Simulation summary

In the lab, WOF4 (C2/m) shows a formation enthalpy of -1500 kJ/mol (alkaline hydrolysis calorimetry). When tungsten(VI) oxytetrafluoride (WOF₄) (P-1, #2) is calculated with RPBE (remark: it relaxed far from the starting structure), the enthalpy of formation is -2.6 eV per atom.
We ran r²SCAN+U+rVV10 on RbAgCrBr6 (P312) and found that its enthalpy of formation is -0.9 eV per atom.
We ran revTPSS on Ta₂PtAl₃ (P6₃/mmc, #194) and found that its enthalpy of formation is -0.6 eV per atom.
We ran DFT (r2SCAN) on ScCoIn₅ (P4/mmm, #123) and found that its enthalpy of formation is -0.2 eV per atom.
We ran DFT (r2SCAN) on Sr₄AgF₁₀ (R-3m, #166) and found that its enthalpy of formation is -3.6 eV per atom.
We ran DFT (r2SCAN) on Sr₂Ru₂Ga₂C (C2/m, #12) and found that its enthalpy of formation is -0.4 eV per atom.
When Ba₂ZnTe₂F₂ (P-4m2, #115) is calculated with r²SCAN+rVV10, the enthalpy of formation is -2.6 eV per atom.
We ran rVV10 on ordered Sn₀.₇₅Ge₀.₂₅Se₂ (P2/m, #10) and found that its enthalpy of formation is -0.2 eV per atom.
We ran DFT (r2SCAN) on Sc₄Hf₃NbN₈ (R-3m, #166) and found that its enthalpy of formation is -2.0 eV per atom.
We ran DFT (r2SCAN) on BiGaO₃ (Pmc2₁, #26) and found that its enthalpy of formation is -1.7 eV per atom.
We ran DFT (r2SCAN) on Zn₂Ge₂AsP₃ (C2, #5) and found that its enthalpy of formation is -0.3 eV per atom.
We ran DFT (r2SCAN) on tungsten diboride (WB₂) (R-3m, #166) and found that its enthalpy of formation is -0.3 eV per atom.
We ran rev-vdW-DF2 on ordered BCl₁.₅I₁.₅ (P-6, #174) and found that its enthalpy of formation is -0.7 eV per atom.
We ran DFT (r2SCAN) on TiTaN (P4/nmm) and found that its enthalpy of formation is -1.2 eV per atom.
When MgSn4SeTe4 (I4mm) is calculated with hybrid DFT (HSE06), the enthalpy of formation is -0.4 eV per atom.
When Sr₆IrZn₂ (P2₁/c, #14) is calculated with DFT (r2SCAN), the enthalpy of formation is -0.1 eV per atom.
When SrCuPS4 (I-4) is calculated with r²SCAN+rVV10, the enthalpy of formation is -0.9 eV per atom.
We ran DFT (r2SCAN) on FeSnPb₂O₆ (R-3, #148) (R-3 order with 100% unlike pairs) (remark: doubtful: it includes the strain energy of another functional's geometry) and found that its enthalpy of formation is -1.4 eV per atom.
When LiCaAsO₄ (Cmcm, #63) is calculated with DFT (r2SCAN), the enthalpy of formation is -2.3 eV per atom.
When KNiH9C2O10 (P-1) is calculated with r²SCAN+U, the enthalpy of formation is -1.3 eV per atom.
When InTiWN₂ (P4/nmm, #129) is calculated with DFT (r2SCAN), the enthalpy of formation is -0.9 eV per atom.
We ran DFT (r2SCAN) on K₂Na₂Sm₄Nb₂O₁₃ (C2/c, #15) and found that its enthalpy of formation is -3.1 eV per atom.
We ran DFT (r2SCAN) on ordered LaP₀.₈As₀.₂ (Immm, #71) and found that its enthalpy of formation is -1.8 eV per atom.
When Cr₃Ti₄ (I4/mmm, #139) is calculated with PET-OMat-S (machine-learned potential), the enthalpy of formation is 0.0 eV per atom.